Computed values

Formula	Space group	Functional	Remark	Result	experiment
ScPdPt	Cmcm	DFT (r2SCAN)	-	avg. Bader vol. (Sc) 10.1 Å^3; avg. Bader vol. (Pd) 18.1 Å^3; avg. Bader vol. (Pt) 22.9 Å^3	-
LiUO2(PO4)·4H2O	P4/n	r2SCAN+rVV10	-	volume 10 Å³/atom	volume 10.53 Å³/atom (diffraction)
Pr(NO3)3·6H2O	P-1	r2SCAN+rVV10 shifted to the HSE06 gap	4f levels left out	direct absorption onset at α = 1 μm⁻¹ 5.94 eV; calculated onset–gap separation (E_onset − E_gap) 0.58 eV; direct absorption onset at α = 10 μm⁻¹ 6.50 eV; direct absorption coefficient at 589 nm 0.00 per μm; ideal solar cell efficiency for a 0.5 μm thick absorber with direct absorption only 0.0 %	-
YMg14Ti	Pm	DFT (r2SCAN)	-	avg. Bader vol. (Y) 22.0 Å^3; avg. Bader vol. (Mg) 21.3 Å^3; avg. Bader vol. (Ti) 47.5 Å^3	-